When VAu4 (I4/m, from the magnetisation, on a single crystal, at low temperature) is measured, the magnetic order is ferromagnetic.
When CsPd2F5 (Imma, with a weak ferromagnetic component, at 4 K, by neutron diffraction, on a powder) is measured, the magnetic order is antiferromagnetic.
Researchers measured LiNiO2 (R-3m, with disordered, slowly fluctuating moments below 12 K, by muon spin relaxation, on a polycrystal) and found that its magnetic order is none.
Researchers measured Co3BO5 (Pbam, ludwigite, orthorhombic) and found that its magnetic order is ferrimagnetic.